Computed values

Within DFT-LDA, MgZnO2 (P-4m2) is found to have a calculated min. direct gap of 1.970 eV. In experiments on MgZnO2 (alloy, P63mc), the band gap is 4.5 eV (film).
Ca3As2 (P63/mmc) was studied in r2SCAN meta-GGA, where its calculated min. direct gap equals 1.881 eV.